- Tl₂FeBr₂F₂ (No. 12): r2SCAN+U+rVV10 computed least direct gap 3.30 eV, computed band gap with spin-orbit coupling 2.93 eV
- MnTiO₃ (No. 63): HSE computed least direct gap 3.14 eV
- PrNHCl (P63mc): HSE (remark: 4f levels left out) computed least direct gap 4.95 eV
- FeTaTe2 (Cm): HSE computed least direct gap 0.24 eV
- Cs4KF5 (I4/m): HSE computed least direct gap 7.43 eV, computed band gap with spin-orbit coupling 7.29 eV
- Cs₃PbCd₂Cl₉ (No. 164): HSE computed least direct gap 4.24 eV, computed band gap with spin-orbit coupling 2.96 eV, computed least direct gap with spin-orbit coupling 4.07 eV
- marcasite FeTe₂: HSE computed least direct gap 1.47 eV
- NbO(AsO₄) (No. 62): HSE computed least direct gap 3.96 eV, computed band gap with spin-orbit coupling 3.95 eV
- Na₃Gd(PO₄)₂ (No. 2): r²SCAN computed least direct gap 4.67 eV
- Cs2NaUBr6 (Fm-3m): HSE computed least direct gap 2.98 eV
- orthorhombic SrPbO₃ (No. 62), geometry optimized with r2SCAN: CAM-B3LYP computed least direct gap 3.79 eV; vs observed: band gap 1.76 eV (optical)
- Ru₂ZrSi (No. 225): HSE computed least direct gap 1.01 eV, computed band gap with spin-orbit coupling 0.90 eV
- RbSc₃Ta₂W₂O₁₆ (No. 15): HSE computed least direct gap 5.01 eV, computed band gap with spin-orbit coupling 4.95 eV, density 6.59 g/cm³, energy above competing phases 29 meV/atom
- GeSi2As3 (C2/m): r2SCAN+rVV10 computed least direct gap 1.10 eV
- Cs₂ZnGe₃Se₈ (No. 19), structure relaxed with r2SCAN+rVV10: PBEsol-1/2 computed least direct gap 2.02 eV; vs observed: band gap 2.31 eV (orthorhombic)
- Rb₂CdFeCl₆ (No. 12): r2SCAN+U+rVV10 computed least direct gap 3.09 eV
- Li₂Ca₃O₄ (No. 166): HSE computed least direct gap 6.17 eV, density 3.06 g/cm³, energy above competing phases 16 meV/atom
- Bi₃TaO₇ (No. 20): GW (G0W0@r2SCAN) computed least direct gap 3.67 eV, quasiparticle weight at valence top 0.76, quasiparticle weight at conduction bottom 0.81, computed band gap with spin-orbit coupling 3.23 eV, computed least direct gap with spin-orbit coupling 3.27 eV
- CsHSeO₄ (No. 14): HSE computed least direct gap 5.97 eV, computed band gap with spin-orbit coupling 5.97 eV
- Ga2TeS2 (I41md): HSE computed least direct gap 3.16 eV, computed band gap with spin-orbit coupling 2.94 eV
- Rb3VBr6 (P21/c): HSE computed least direct gap 2.89 eV
- GaMo₄Te₄S₄ (No. 216): HSE computed least direct gap 1.06 eV
- Fe3(PO4)2(OH)3 (Pbcn): r2SCAN+U computed least direct gap 2.45 eV
- KO2 (Immm): r²SCAN computed least direct gap 0.48 eV